r2SCAN predicts that double perovskite Ca₂GaTaO₆ has a CBM effective mass of 1.50 m_e.
BLYP predicts that rhombohedral KNbO3 (R3m) (+3% uniaxial strain along [11-20]) has a volume per atom of 14.2 Å^3/atom. Measurements on unstrained KNbO3 (P4mm) find a volume of 12.98 Å³/atom (diffraction).